crystal; method; bulk modulus B0 [GPa]; expt.
delta-hafnium nitride; B3LYP; 270; bulk modulus = 260 GPa